Simulation summary

sodium yttrium orthosilicate [Pnma] by an estimate of Ce³⁺'s light (r2SCAN+U ΔSCF and a learned potential's force constants, scaled to measurement) => estimated energy of Ce³⁺'s 5d-4f emission 3.10 eV
Rb3GdSc2O6 [C2/m] by an estimate of Ce³⁺'s light (PBEsol ΔSCF and a learned potential's force constants, scaled to measurement) => estimated energy of Ce³⁺'s 5d-4f emission 1.81 eV